Simulation summary

Experimentally, O5SiY2 (C2/c) has a volume of 13.83 Å³/atom (diffraction). We ran r²SCAN on X2-O5SiY2 [No. 15] and found that its average volume per atom is 13 A^3/atom.
We ran r²SCAN on Ag3Cl6Li [No. 65] and found that its average volume per atom is 24 A^3/atom.
We ran r2SCAN+rVV10 on Ca10Bi4O3 [I4/mmm] and found that its average volume per atom is 24 A^3/atom.
When AgPt2V [No. 123] is calculated with r²SCAN, the average volume per atom is 15 A^3/atom.
Experimentally, ScB2 (P6/mmm) has a volume of 10.08 Å³/atom (diffraction). When AlB2-type ScB2 [P6/mmm] is calculated with HSE06+D3, the average volume per atom is 10 A^3/atom.
When MoW3O12 [Pm] is calculated with PET-MAD-S 1.6 (machine-learned potential), the average volume per atom is 14 A^3/atom.
When CuGaY2 [No. 225] is calculated with GGA-PBEsol, the average volume per atom is 21 A^3/atom.
We ran r²SCAN on AlGa2LaN4 [No. 152] and found that its average volume per atom is 13 A^3/atom.
We ran r²SCAN on MgZr [No. 164] and found that its average volume per atom is 23 A^3/atom.
When CoIrSc2 [No. 123] is calculated with r²SCAN, the average volume per atom is 16 A^3/atom.
We ran GGA-PBEsol on NaHg2LaP2 [P-3m1] and found that its average volume per atom is 23 A^3/atom.
In experiments on Bi2PbS4 (Pnma), the volume is 24.86 Å³/atom (diffraction). When Bi2PbS4 [No. 166] (spin polarisation off) is calculated with r²SCAN, the average volume per atom is 27 A^3/atom.
We ran r²SCAN on TaNbB3 [Amm2] (+1% uniaxial strain along [010]) and found that its average volume per atom is 10 A^3/atom.
We ran r2SCAN+rVV10 on CrCsP2Se7 [No. 5] and found that its average volume per atom is 29 A^3/atom.
When BaNiSbSn [No. 63] is calculated with MACE-MPA-0 (machine-learned potential), the average volume per atom is 27 A^3/atom.
We ran SevenNet-0 (machine-learned potential) on BiFe2O8Sb [No. 71] (+0.8% axial strain in the [100] direction) and found that its average volume per atom is 12 A^3/atom.
When AlGa2Nb [No. 139] is calculated with r²SCAN, the average volume per atom is 16 A^3/atom.
When unstrained Au3In (Pmmn) is measured, the volume is 17.98 Å³/atom (diffraction). We ran GGA-PBEsol on ε-Au3In (biaxial ε∥ = +2.25%, (001) plane) and found that its average volume per atom is 18 A^3/atom.
When Cs2CdZrO4 [I-4] is calculated with MACE-MPA-0 (machine-learned potential), the average volume per atom is 23 A^3/atom.
We ran r2SCAN+rVV10 on Al4AsInSb4 [No. 160] and found that its average volume per atom is 29 A^3/atom.
We ran SevenNet-l3i5 (machine-learned potential) on SrBi2S6 [P-31m] (+1% uniaxial strain along [1-100]) and found that its average volume per atom is 28 A^3/atom.
When AlGa2N4Sc [No. 115] (biaxial ε∥ = -1%, (110) plane) is calculated with optB88-vdW, the average volume per atom is 12 A^3/atom.
When PoRb2 [No. 139] is calculated with r²SCAN, the average volume per atom is 56 A^3/atom.
We ran r²SCAN on Zr2N [I41/amd] and found that its average volume per atom is 16 A^3/atom.
When Ce3Na4S8Y [No. 166] is calculated with r²SCAN, the average volume per atom is 24 A^3/atom.
We ran TM on BPt6Ti2 [No. 225] and found that its average volume per atom is 15 A^3/atom.
When Br7Rb3V [No. 8] is calculated with r2SCAN+U+rVV10, the average volume per atom is 35 A^3/atom.
We ran PET-OMat-S (machine-learned potential) on Fe2Ta3 [No. 139] and found that its average volume per atom is 16 A^3/atom.
When CoRu2Ta [No. 25] is calculated with r²SCAN, the average volume per atom is 14 A^3/atom.
When Al3Ba2In4Mg [No. 115] is calculated with r²SCAN, the average volume per atom is 27 A^3/atom.
When Y3AgIn2 [P4/mmm] is calculated with r²SCAN, the average volume per atom is 26 A^3/atom.
We ran r²SCAN on Ag2Pd2RhO6 [C2/m] and found that its average volume per atom is 14 A^3/atom.